Computed values

Q: What does r²SCAN give for IrPbK₃O₆ in R3̄c?
A: The shear modulus G is 28.7 GPa, the E is 72.6 GPa, the Poisson's ratio ν is 0.26, the density is 5.67 g/cc, the bulk modulus is 46.8 GPa and the universal anisotropy index A^U is 1.6.

Q: What does r²SCAN give for Y2B4C in Immm?
A: The shear modulus G is 133 GPa and the E is 314 GPa.

Task: estimate the r²SCAN result for ZnBi₂B₂O₇ in Pba2.
Answer: shear modulus G 49 GPa and E 127 GPa

Q: What does r²SCAN give for ThCoSi3 in I4mm?
A: The shear modulus G is 79 GPa and the E is 199 GPa.

Q: What does r²SCAN give for InAg₂Ca₃ in Cmmm?
A: The shear modulus G is 20.5 GPa, the E is 52.5 GPa, the Poisson's ratio ν is 0.28, the density is 4.78 g/cc, the bulk modulus is 39.9 GPa and the universal anisotropy index A^U is 0.73.

Task: estimate the r²SCAN result for Th₃₅N₃₆ in P4/mmm.
Answer: shear modulus G 84 GPa and E 219 GPa

Q: What does r²SCAN give for K₃H₃F₂S₂O₈ in C2?
A: The shear modulus G is 11.3 GPa, the E is 29.2 GPa, the Poisson's ratio ν is 0.30, the density is 2.39 g/cc, the bulk modulus is 23.6 GPa and the universal anisotropy index A^U is 0.39.

Task: estimate the r²SCAN result for CaPt3O6 in Cmmm.
Answer: shear modulus G 72.7 GPa, E 195 GPa, Poisson's ratio ν 0.34, density 10.1 g/cc, bulk modulus 206 GPa and universal anisotropy index A^U 0.78

Task: estimate the r²SCAN result for Zn₂NiHf in Cmcm.
Answer: shear modulus G 48.7 GPa, E 131 GPa, Poisson's ratio ν 0.34, density 10.3 g/cc, bulk modulus 139 GPa and universal anisotropy index A^U 2.1

Q: What does r2SCAN+U give for Cu₂Ce₇O₁₆ in Fddd?
A: The shear modulus G is 70 GPa and the E is 185 GPa.

Q: What does r²SCAN give for MnNbAs in P6̄2m?
A: The shear modulus G is 80.4 GPa, the E is 205 GPa, the Poisson's ratio ν is 0.27, the density is 8.14 g/cc, the bulk modulus is 150 GPa and the universal anisotropy index A^U is 0.18.

Q: What does r2SCAN+U give for Fe₂LiSbO₆ in Cmc2₁?
A: The shear modulus G is 77 GPa and the E is 199 GPa.

Task: estimate the r2SCAN+U result for NaCo(SO₄)F·2H₂O in P2₁/m.
Answer: shear modulus G 21.6 GPa, E 56.2 GPa, Poisson's ratio ν 0.30, density 2.84 g/cc, bulk modulus 44.6 GPa and universal anisotropy index A^U 0.92

Q: What does r²SCAN give for ScMgInGa in Pmmm?
A: The shear modulus G is 51.9 GPa, the E is 124 GPa, the Poisson's ratio ν is 0.20, the density is 5.29 g/cc, the bulk modulus is 68.3 GPa and the universal anisotropy index A^U is 0.08.

Task: estimate the r²SCAN result for Pt₆NiW in I4/mmm.
Answer: shear modulus G 84.5 GPa, E 230 GPa, Poisson's ratio ν 0.36, density 19.9 g/cc, bulk modulus 271 GPa and universal anisotropy index A^U 0.44

Task: estimate the r²SCAN result for InScCa₂O₅ in Cmc2₁.
Answer: shear modulus G 37.0 GPa, E 96.6 GPa, Poisson's ratio ν 0.30, density 4.38 g/cc, bulk modulus 57.5 GPa and universal anisotropy index A^U 3.5

Q: What does r2SCAN+U give for Ruddlesden–Popper FeSr₂O₃F?
A: The shear modulus G is 51.3 GPa, the E is 133 GPa, the Poisson's ratio ν is 0.30, the density is 5.04 g/cc, the bulk modulus is 109 GPa and the universal anisotropy index A^U is 0.31.

Q: What does r²SCAN give for ErS₂ in P4/nmm?
A: The shear modulus G is 49.8 GPa, the E is 128 GPa, the Poisson's ratio ν is 0.29, the density is 6.69 g/cc, the bulk modulus is 102 GPa and the universal anisotropy index A^U is 0.38.

Task: estimate the r²SCAN result for Ir₂RhNi₂ in Cmcm.
Answer: shear modulus G 96 GPa and E 257 GPa

Task: estimate the r²SCAN result for ZnTi₂C MAX phase.
Answer: shear modulus G 77 GPa and E 194 GPa

Task: estimate the r2SCAN+rVV10 result for HgCs₂I₂F₂ in I4/mmm.
Answer: shear modulus G 7.2 GPa, E 19.3 GPa, Poisson's ratio ν 0.34, density 5.71 g/cc, bulk modulus 19.9 GPa and universal anisotropy index A^U 8.8

Q: What does r²SCAN give for SrNaI₃ in R3̄?
A: The shear modulus G is 6 GPa and the E is 15 GPa.

Task: estimate the r2SCAN+rVV10 result for In₂Te₄S in P1̄.
Answer: shear modulus G 11 GPa and E 29 GPa

Task: estimate the r²SCAN result for TiZr₃Sb₂As₂ in P3m1.
Answer: shear modulus G 63.5 GPa, E 160 GPa, Poisson's ratio ν 0.26, density 6.88 g/cc, bulk modulus 112 GPa and universal anisotropy index A^U 0.99

Q: What does r²SCAN give for Nb₂TaSb in Ama2?
A: The shear modulus G is 90.0 GPa, the E is 233 GPa, the Poisson's ratio ν is 0.29, the density is 11 g/cc, the bulk modulus is 187 GPa and the universal anisotropy index A^U is 0.32.

Q: What does r²SCAN give for Cu₆GeMoS₈ in P6₃mc?
A: The shear modulus G is 28.8 GPa, the E is 75.5 GPa, the Poisson's ratio ν is 0.31, the density is 4.45 g/cc, the bulk modulus is 66.5 GPa and the universal anisotropy index A^U is 0.11.

Task: estimate the r2SCAN+U result for RhCoSr₃O₆ in C2/c.
Answer: shear modulus G 55.2 GPa, E 143 GPa, Poisson's ratio ν 0.30, density 5.87 g/cc, bulk modulus 116 GPa and universal anisotropy index A^U 0.47

Task: estimate the r²SCAN result for cristobalite-type BPO₄.
Answer: shear modulus G 66.1 GPa, E 148 GPa, Poisson's ratio ν 0.12, density 2.79 g/cc, bulk modulus 59.6 GPa and universal anisotropy index A^U 0.74
Measurements on BPO4 (I-4) find a density of 2.802 g/cm³ (high-cristobalite type, X-ray density) and a bulk modulus of 56 GPa (powder, high-pressure X-ray diffraction).

Task: estimate the r²SCAN result for Ni₆VNb in Pmm2.
Answer: shear modulus G 85.2 GPa, E 228 GPa, Poisson's ratio ν 0.34, density 8.98 g/cc, bulk modulus 234 GPa and universal anisotropy index A^U 0.51

Task: estimate the r²SCAN result for CsHf₁₂B₁₆Bi₇ in P3m1.
Answer: shear modulus G 33 GPa and E 82 GPa

Q: What does r²SCAN give for Al₂Au₂AgSc in P3̄m1?
A: The shear modulus G is 44.5 GPa, the E is 118 GPa, the Poisson's ratio ν is 0.33, the density is 9.58 g/cc, the bulk modulus is 109 GPa and the universal anisotropy index A^U is 0.39.

Task: estimate the r2SCAN+rVV10 result for NaYSe2 in R-3m.
Answer: shear modulus G 29.7 GPa, E 72.8 GPa, Poisson's ratio ν 0.23, density 4.45 g/cc, bulk modulus 43.2 GPa and universal anisotropy index A^U 0.39